Crystal & Symmetry & Method & Result & lab value \\
\hline
Sr₂Rh₄Sb₃ & Cmce & DFT (r2SCAN) & ε2 at 3 eV excluding the intraband (Drude) term 8.5; ε2 at 5 eV excluding the intraband (Drude) term 7.6 & - \\
C₄H₈AgNO₄S₂ & P2₁/c & r2SCAN+rVV10 & elastic stiffness C46 0.8 GPa & - \\
SnS & Amm2 & r2SCAN+rVV10 & interband absorption edge 0.67 eV; solar absorptance at zero transmittance 60 %; visible light transmittance of a 10 nm film 24 %; width of the hyperbolic frequency range 0.00 eV; average interband ε₂ between 800 and 2500 nm 1.9 & - \\
Hg₃S₂Se & P31m & Stillinger-Weber (force field) & lowest optical phonon frequency at Γ (imaginary shown as negative) 51.37 cm^-1 & - \\
CsLiTiF6 & P312 & DFT (PBEsol) & volume per atom 17 Å^3/atom & CsLiTiF6 (Pbcn): volume = 15.73 Å³/atom (295 K, diffraction) \\
LaPdAsO & R-3m & DFT (r2SCAN) & mass per unit volume 7.26 g/cm^3; energy relative to competing phases 67 meV atom⁻¹; crystal binding energy relative to isolated atoms 5.43 eV/atom; N(EF) 0.31 per eV per atom & - \\
TlIn₃Br₈ & C2/m & r2SCAN+rVV10 & hull distance 65 meV atom⁻¹; crystal binding energy relative to isolated atoms 2.74 eV/atom; mass per unit volume 4.47 g/cm^3; ΔHf (incl. SOC) -0.880 eV/atom & - \\
YCuSi & P63/mmc & DFT (r2SCAN) & vibrational free energy at 50 K 34 meV atom⁻¹; vibrational free energy at 100 K 31 meV atom⁻¹; vibrational free energy at 200 K 15 meV atom⁻¹; vibrational free energy at 298 K -13 meV atom⁻¹; vibrational free energy at 600 K -139 meV atom⁻¹; vibrational free energy at 1000 K -366 meV atom⁻¹ & - \\
ZnCr₂TiO₆ & R3 & hybrid DFT (HSE06) & optical dielectric constant 5.05; index of refraction (n) 2.25; double refraction 0.061; reflectance in the transparent region below the gap 0.147; clamped-ion polarisability 13.7 Å³ per formula unit & - \\
TiSi₂(001) [Cmcm] on top of Ag₂O(110) [Pn-3m] & - & r2SCAN+rVV10 & minimum atom–atom distance between film and substrate 1.64 angstrom; interface dipole 0.06 eV & - \\
Na₅CuO₂S & P4/mmm & DFT (r2SCAN) & electron Fröhlich coupling constant 3.05; polaron binding energy for electrons 106 meV; polaronic electron mass 1.2 m_e; Fröhlich coupling constant α for holes 7.79; mean polar LO phonon energy 33 meV & - \\
RbN₃ & P4/mmm & MS0 & volume per atom 20 Å^3/atom & - \\